Calculated properties

formula; symmetry; case; theory; result; experiment
La₃Sc; P6₃/mmc, hexagonal; -; PET-OMat-S (machine-learned potential); lowest q = 0 optical phonon frequency ν_opt (minus sign if imaginary) 28.81 cm⁻¹; -
quartz (SiO₂); P3₁21, trigonal; at a pressure of 8 GPa; DFT (PBEsol); "lowest q = 0 optical phonon frequency ν_opt (minus sign if imaginary) 146.6 cm⁻¹; orientation-averaged phonon thermal conductivity at 300 K 12.44 W/(m·K); κL,c(300 K) 20.55 W/(m·K); average κL at 300 K (isotopically pure) 12.49 W/(m·K)"; "SiO2 (quartz, P3121) at ambient pressure: thermal conductivity 12 W/(m K) (along c, 323 K); SiO2 (α-quartz, P3121) at ambient pressure: thermal conductivity 7.7 W/(m K) (295 K)"
L12 TiZn₃; Pm-3m, cubic; -; DFT (PBEsol); "lowest q = 0 optical phonon frequency ν_opt (minus sign if imaginary) 145.4 cm⁻¹; λep 0.359; 300 K electron mean free path 5.184 nm"; -
cubic YSn₃; -; -; PET-OMAD-S (machine-learned potential); lowest q = 0 optical phonon frequency ν_opt (minus sign if imaginary) 72.05 cm⁻¹; -
nickeline (NiAs); -; uniaxial strain ε = -0.75% along [0001]; CHGNet 0.3.0 (machine-learned potential); lowest q = 0 optical phonon frequency ν_opt (minus sign if imaginary) 67.43 cm⁻¹; -
Lu; P63/mmc; +1% biaxial strain in the (0001) plane; DFT (PBEsol); "lowest q = 0 optical phonon frequency ν_opt (minus sign if imaginary) 73.88 cm⁻¹; phonon contribution to the basal-plane electrical resistivity at 300 K 53.00 μΩ-cm; phonon-limited electrical resistivity ρc at 300 K 23.26 μΩ-cm; λep 0.543; 300 K electron mean free path 2.819 nm"; unstrained Lu (P63/mmc): resistivity 76.6 μΩ cm (in the basal plane, 295 K, handbook value), resistivity 34.7 μΩ cm (along c, 295 K, handbook value), electron–phonon coupling constant 0.31
L12 ScGa₃; -; biaxially strained by -1.5% in the (111) plane; DFT (PBEsol); "lowest q = 0 optical phonon frequency ν_opt (minus sign if imaginary) 131.5 cm⁻¹; phonon contribution to the basal-plane electrical resistivity at 300 K 11.83 μΩ-cm; phonon-limited electrical resistivity ρc at 300 K 11.27 μΩ-cm; 300 K electron mean free path 9.045 nm"; -
RuIrCuAl; P4mm, tetragonal; -; PET-OMat-S (machine-learned potential); lowest q = 0 optical phonon frequency ν_opt (minus sign if imaginary) 145.9 cm⁻¹; -
WNbMo₂; P2/m, monoclinic; -; DFT (PBEsol); "lowest q = 0 optical phonon frequency ν_opt (minus sign if imaginary) 159.1 cm⁻¹; λep 0.237; 300 K electron mean free path 20.73 nm"; -
La₂O₂Te; I4/mmm, tetragonal; -; DFT (PBEsol); "lowest q = 0 optical phonon frequency ν_opt (minus sign if imaginary) 76.22 cm⁻¹; orientation-averaged phonon thermal conductivity at 300 K 8.092 W/(m·K); in-plane (⊥ c) lattice thermal conductivity at 300 K 9.936 W/(m·K); κL,c(300 K) 4.404 W/(m·K); average κL at 300 K (isotopically pure) 8.325 W/(m·K)"; -
TiTaC₂; P4/mmm, tetragonal; -; DFT (r2SCAN); lowest q = 0 optical phonon frequency ν_opt (minus sign if imaginary) 239.0 cm⁻¹; -
Cs₂PtC₂; P-3m1, trigonal; -; DFT (PBEsol); "lowest q = 0 optical phonon frequency ν_opt (minus sign if imaginary) 26.61 cm⁻¹; orientation-averaged phonon thermal conductivity at 300 K 6.471 W/(m·K); in-plane (⊥ c) lattice thermal conductivity at 300 K 1.144 W/(m·K); κL,c(300 K) 17.12 W/(m·K); average κL at 300 K (isotopically pure) 6.521 W/(m·K)"; -